DFT results

Task: estimate the r2SCAN + SOC result for LiSc₂TaN₄ in Fmm2.
Answer: r2SCAN band gap with spin-orbit coupling 0.79 eV

Task: estimate the r2SCAN + SOC result for Rb₂TeCl₂F₄ in I4/mmm.
Answer: r2SCAN band gap with spin-orbit coupling 3.14 eV

Q: What does r2SCAN + SOC give for C₆H₄Ag₂AsNO₆ in P2₁?
A: The r2SCAN band gap with spin-orbit coupling is 0.94 eV.

Task: estimate the r2SCAN + SOC result for Ca₃SiO in Pm-3m.
Answer: r2SCAN band gap with spin-orbit coupling 0.17 eV
When Ca3SiO (Pnma) is measured, the band gap is 0.87 eV (powder, diffuse reflectance).